{"compound": "ZnIn2S4", "space_group": "R3m", "method": "HSE06+D3", "volume per atom [A^3/atom]": 22.1, "measured": "volume = 22.90 Å³/atom (diffraction)"}
{"compound": "tetragonal PtK2F4", "space_group": "P4/mmm", "method": "r2SCAN+rVV10", "theoretical density [g/cm³]": 4.70, "decomposition energy (negative if stable) [meV per atom]": 72, "cohesive energy of the solid [eV atom⁻¹]": 3.97}
{"compound": "rhombohedral CaSrNF", "space_group": "R3m", "method": "r2SCAN", "remark": "without LO-TO splitting", "highest Γ-point phonon frequency [1/cm]": 459}
{"compound": "Mg5Sb2Br4", "space_group": "C2", "method": "r2SCAN+rVV10", "Fröhlich electron–LO-phonon coupling constant α for the conduction band": 0.99, "electron Fröhlich polaron binding energy E_pol [meV]": 28.1, "mean longitudinal optical phonon energy ħω_LO [meV]": 28, "ε_static (polaron model input)": 7.5}
{"compound": "monoclinic TiHf3N4", "space_group": "C2/m", "system": "+1.5% biaxial strain in the (010) plane", "method": "PBE", "cell length a [angstrom]": 10.65, "unit-cell parameter b [angstrom]": 3.145, "lattice parameter c [angstrom]": 5.588, "theoretical density [g/cm³]": 11.51, "avg. NN distance rNN [angstrom]": 2.237, "minimum first-shell distance around Hf [angstrom]": 2.238}
{"compound": "Ge3SiO8", "space_group": "P21/c", "method": "r2SCAN", "formation energy from the elements [eV atom⁻¹]": -2.07}
{"compound": "tetragonal AlMo2Nb", "space_group": "P4/mmm", "method": "PBE", "volume per atom [A^3/atom]": 16.4}
{"compound": "trigonal IrSn2KS6", "space_group": "P-31m", "system": "gap: HSE06", "method": "the Bethe-Salpeter equation (on r2SCAN's bands)", "lowest singlet exciton binding energy from the Bethe–Salpeter equation [eV]": 0.582, "energy of the lowest singlet exciton relative to the lowest triplet [meV]": 141.1}